Reported measurements

ZnSe (zinc blende, F-43m, Z = 4, 300 K) | experimental | volume of the conventional unit cell 182 Å³
Cs2NaErF6 (Fm-3m, 40 atoms per cell, powder X-ray diffraction) | experimental | volume of the conventional unit cell 740 Å³
RhAl (CsCl type, Pm-3m, 2 atoms per cell) | experimental | volume of the conventional unit cell 26.62 Å³
C18H4Ba12In (Im-3, Z = 2, 173 K, diffraction) | experimental | volume of the conventional unit cell 1384 Å³
K2TiSi3O9 (R3, hexagonal axes, 90 atoms per cell, diffraction) | experimental | volume of the conventional unit cell 1288 Å³
Ni3Bi2Se2 (C2/m, Z = 4, diffraction) | experimental | volume of the conventional unit cell 542.3 Å³
NaIn (NaTl type, Fd-3m, 16 atoms per cell, measured at 300 K, corrected to 10 K for thermal expansion) | experimental | volume of the conventional unit cell 387.4 Å³
PrFeC6O4N6H8 (Cmcm, 104 atoms per cell, 173 K, diffraction) | experimental | volume of the conventional unit cell 1336 Å³
C (diamond, Fd-3m, 8 atoms per cell) | experimental | volume of the conventional unit cell 45.35 Å³
Ca2Os2O7 (Imma, 44 atoms per cell, diffraction) | experimental | volume of the conventional unit cell 537.8 Å³
Mg2La (Cu2Mg type, Fd-3m, Z = 8) | experimental | volume of the conventional unit cell 681.6 Å³
YbNi2 (Fd-3m, 24 atoms per cell, diffraction) | experimental | volume of the conventional unit cell 357.8 Å³